PBEsol gives SnCaNa2Br6 (space group R3) a θD from the mean sound velocity of 150.9 K.

r2SCAN predicts that Al3InP3As (space group P3m1) has a θD from the mean sound velocity of 424.1 K.

HSE06 gives ZrRb2F4Cl2 (space group C2/m) a θD from the mean sound velocity of 181.9 K.

PBEsol gives HfSc2Te4 (space group Cmmm) a θD from the mean sound velocity of 245.2 K.

MACE-MPA-0 (machine-learned potential) predicts that SnCdPb2Se2S2 (space group Pm) (1:1 superlattice) has a θD from the mean sound velocity of 180.9 K.

PET-MAD-S 1.6 (machine-learned potential) gives WNb5 (space group C2/m) a θD from the mean sound velocity of 193.2 K.

r2SCAN predicts that SnSe2 (space group Pbca) (remark: doubtful) has a θD from the mean sound velocity of 107.7 K. Experimentally, SnSe2 (1T, CdI2-type, P-3m1) has a Debye temperature of 180 K (powder, calorimetric, low-temperature heat capacity).

r2SCAN predicts that ScCo2Pb (space group Fm-3m) has a θD from the mean sound velocity of 344.2 K.

EAM (force field) predicts that Ni2Co2PdPt (space group Imm2) has a θD from the mean sound velocity of 358.5 K.

PBEsol predicts that Y3CuO6 (space group P-1) has a θD from the mean sound velocity of 490.0 K.

PBEsol predicts that Sn2Pb2Te3Se (space group Cm) has a θD from the mean sound velocity of 207.7 K.

PBEsol gives YAlCO (space group P63mc) a θD from the mean sound velocity of 667.6 K.